We ran DFT-r2SCAN on Ca4Ga2Sn5 in P2/m, no. 10 and found that its V/N is 26 Å^3/atom.
We ran DFT-HSE06 on Cs2CoPd2S4 in Fmmm and found that its calculated band gap Eg is 2.1 eV.
We ran r²SCAN+U shifted to the HSE06 gap on CrO6TlW in P312, no. 149 and found that its calculated absorption onset relative to the band gap is 0.14 eV, its photon energy at which the direct absorption coefficient reaches 10 μm⁻¹ is 2.94 eV, its linear absorption coefficient (direct transitions, 589 nm) is 0.00 per μm and its ideal solar conversion efficiency of a 0.5 micron thick PV cell without phonon-assisted absorption is 15.6 %.
When V_Ga^{0} in ordered In0.75Ga0.25Sb in P-43m, no. 215 (gallium-rich environment) is calculated with r²SCAN+rVV10, the defect formation energy is 2.1 eV.
We ran vdW-DF-cx on ordered AlAs0.5Sb0.5 in P-4m2, no. 115 (remark: doubtful: it includes the strain energy of another functional's geometry) and found that its heat of formation is -0.3 eV/atom.
We ran DFT-r2SCAN on C3N6Pu2 in C2/m, no. 12 and found that its mean on-site force constant Φii of Pu is 176 N/m, its mean on-site force constant Φii of C is 853 N/m and its mean on-site force constant Φii of N is 479 N/m.
We ran r²SCAN+U+rVV10 on C4H16Cl2CuN4O8 in P-1, no. 2 and found that its number of electrons in occupied 2p states per C atom is 2.9, its C 2p-band center vs. VBM (occupied states) is -5.37 eV, its number of electrons in occupied 2p states per O atom is 4.7, its O 2p-band center vs. VBM (occupied states) is -4.16 eV, its number of electrons in occupied 3p states per Cl atom is 1.4 and its Cl 3p-band center vs. VBM (occupied states) is -8.69 eV.
When Se4SrZr2 in Cmcm, no. 63 is calculated with r²SCAN+rVV10, the Zr NQCC (absolute value) is 13.1 MHz and the maximum zirconium nuclear quadrupole resonance (NQR) frequency is 3.68 MHz.
When ordered GaAs0.25P0.75 in P-43m, no. 215 (evaluated at temperature T = 600 K) is calculated with DFT-r2SCAN, the force from third-order IFCs as % of that from second-order IFCs at classical thermal displacements is 22, the % of heat-carrying phonon scattering from 4ph processes is 17 and the tunnelling contribution as a percentage of thermal conductivity is 1.
When ordered Cd0.75Zn0.25O in Pm, no. 6 (strained +3.6% in shear between [001] and [010]) is calculated with DFT-r2SCAN, the calculated band gap Eg is 0.3 eV. Experimentally, unstrained Cd0.75Zn0.25O (alloy, Fm-3m) has an optical gap of 2.8 eV.
When Se_P in Cu2P7 in C2/m, no. 12 (Wyckoff 8j, x = 0.12, y = 0.34, z = 0.17) is calculated with r²SCAN with HSE06 band edges, the E(+/0) - E_VBM is 0.47 eV, the E_CBM - E(+/0) is 0.81 eV, the E(0/-) - E_VBM is 0.98 eV and the E_CBM - E(0/-) is 0.31 eV.
We ran r²SCAN+rVV10 with HSE06 band edges on Cl_Se in Ge4Se9 in Pca21, no. 29 (Wyckoff site 4a, x = 0.15, y = 0.34, z = 0.48) and found that its E(+/0) - E_VBM is 1.16 eV, its E_CBM - E(+/0) is 1.12 eV, its E(0/-) - E_VBM is 1.17 eV and its E_CBM - E(0/-) is 1.11 eV.
We ran r²SCAN+rVV10 with HSE06 band edges on F on Te's site in Cu2MgGeTe4 in I-42m (in the growth that favours it most) and found that its formation energy in the +1 charge state with the Fermi level at the valence band maximum is 2.35 eV, its formation energy in the 0 charge state with the Fermi level at the valence band maximum is 2.76 eV and its formation energy in the -1 charge state with the Fermi level at the valence band maximum is 2.85 eV.
We ran DFT-r2SCAN on YTiRu2 in P4/mmm and found that its bulk modulus B0 is 162 GPa.
When Au (111) on top of NdAlO3 (11-20) is calculated with r²SCAN+rVV10 (remark: this method failed a lab check: work of separation), the W_sep is 0.825 J/m².
When amorphous Si35Al34Na31 oxide is calculated with r²SCAN+rVV10 (remark: a learned potential made the glass), the dens. is 2.509 g/cc, the Young's modulus (Y) is 71.125 GPa, the mean cation coordination number is 4.461, the mean bond distance is 1.971 Å and the ΔE_form is -2.923 eV/atom.
When the Si 2p3/2 core level of SiB3 in Imma is calculated with DFT-HSE06, the binding energy below the valence band edge is 98.13 eV.
When the Mg_Cu-Zn_Cu associate in cuprite Cu2O is calculated with DFT-r2SCAN (remark: the host may rearrange around Mg_Cu–Zn_Cu(0)), the complex binding energy (Mg_Cu^{0} + Zn_Cu^{0} ⇌ (Mg_Cu-Zn_Cu)^{0}, positive if bound) is 1.09 eV.
When the (10-11) surface plane of rhombohedral Al4C3 in R-3m, no. 166 (top layer Al, then C, Al and C) is calculated with DFT-r2SCAN, the azimuthally averaged tensile surface stress is 0.4 N/m.
When P_i in ordered In0.75Ga0.25P in P-43m, no. 215 is calculated with DFT-HSE06, the E(+/0) - E_VBM is 1.12 eV, the E_CBM - E(+/0) is 0.45 eV, the E(0/-) - E_VBM is 1.38 eV and the E_CBM - E(0/-) is 0.19 eV.
We ran DFT-r2SCAN on BaGeLi2S2Se2 in C2, no. 5 and found that its ΔE_hull is 5 meV/atom, its atomization energy per atom is 3.90 eV/atom and its crystallographic density Dx is 3.82 g/cc.
When GaOTi2 in P63/mmc, no. 194 is calculated with BEEF-vdW, the calculated band gap Eg is 0.0 eV.
When F8MoSn2 in P-1, no. 2 is calculated with r²SCAN+U+rVV10, the Weiss temperature is 1.0 K.
We ran DFT-r2SCAN on the (20-21) surface of Ba3AgHgSb3 in P-6 and found that its surface energy γ is 0.6 J/m².